How well do first-principles methods describe B1 LiF?

Transverse speed of sound: calculated: revPBE+D3 4.56 km/s; rev-vdW-DF2 4.44 km/s; vdW-DF3-opt2 4.5 km/s; LDA 4.652 km/s; r2SCAN 4.62 km/s; vdW-DF2 4.32 km/s; PBEsol 4.472 km/s; PBE 4.27 km/s; AM05 4.32 km/s; PET-OMAD-S (machine-learned potential) 4.575 km/s; r2SCAN+D4 4.65 km/s; r2SCAN+rVV10 4.68 km/s; r2SCAN+D3 4.73 km/s; SCAN 4.686 km/s | lab: 4.29 km/s (298 K)
Young's modulus: calculated: vdW-DF2 116 GPa; PBEsol 130 GPa; HSE06 127 GPa; LDA 150.8 GPa; PBE0 128 GPa; r2SCAN+rVV10 145 GPa; SCAN 141.4 GPa; PET-OMAD-S (machine-learned potential) 138.4 GPa; MACE-MPA-0+D3(BJ) (machine-learned potential) 134.8 GPa; r2SCAN0 147 GPa; RPBE 94.8 GPa; PBE 113.9 GPa; r2SCAN 139 GPa; BLYP 107 GPa | lab: 110 GPa; 91 GPa
Thermal expansion at 300 K: calculated: r2SCAN+rVV10, quasi-harmonic to first order 32.1 10⁻⁶/K; PBEsol, quasi-harmonic to first order 37.8 10⁻⁶/K; r2SCAN, quasi-harmonic to first order 34 10⁻⁶/K; LDA 27.41 10⁻⁶/K; PBEsol, fully quasi-harmonic 46.6 10⁻⁶/K; PBE 36.03 10⁻⁶/K; PET-OMAD-S (machine-learned potential) 33.05 10⁻⁶/K; PBEsol 31.08 10⁻⁶/K | lab: 34.2 10⁻⁶/K (rock-salt, bulk value); 36 10⁻⁶/K
Lattice thermal conductivity at 300 K: calculated: PBEsol 13.99 W/(m K); PET-MAD-S 1.6 (machine-learned potential) 14.14 W/(m K); Boltzmann equation in r2SCAN 14.85 W/(m K); PET-MAD-S 1.6+D3(BJ) (machine-learned potential) 17.87 W/(m K); r2SCAN 15 W/(m K) | lab: 0.113 W/(cm K), or 11.3 W/(m K) (thermal conductivity, single crystal, at 273 or 293 K); 14.2 W/(m K) (thermal conductivity, 295 K, experimental value quoted from Sirdeshmukh's Alkali Halides handbook); 11 W/(m K) (thermal conductivity)
Volume: calculated: HSE06 8.06 Å³/atom; WC 8.33 Å³/atom; BLYP 8.51 Å³/atom; r2SCANh 7.86 Å³/atom; r2SCAN 7.94 Å³/atom; LDA 7.483 Å³/atom; PBE 8.399 Å³/atom; vdW-DF2 8.45 Å³/atom; SevenNet-l3i5 (machine-learned potential) 8.521 Å³/atom; PBE0 8.05 Å³/atom; revPBE 8.89 Å³/atom; PBE+D3(BJ) 8.055 Å³/atom; PET-OMATPES (a learned potential that was trained on r2SCAN), at its own relaxed structure and not DFT's 7.82 Å³/atom; PBEsol 8.018 Å³/atom | lab: 8.17 Å³/atom (diffraction)
Lattice constant a: calculated: r2SCAN0 3.957 Å; LDA 3.902 Å; r2SCAN 3.979 Å; optB86b-vdW 4.03 Å; RPBE 4.158 Å; HSE06 4.011 Å; PBE 4.059 Å; BEEF-vdW 4.087 Å; optB88-vdW 4.025 Å; PBEsol 4.003 Å; B3LYP 4.023 Å; HSE06+D3 3.937 Å; PBE0 4.009 Å; revPBE+D3 4.003 Å | lab: 4.02 Å (sodium chloride structure, 298 K); 4.026 Å; 4.03 Å (rock-salt); 4.027 Å (NaCl structure, 299 K)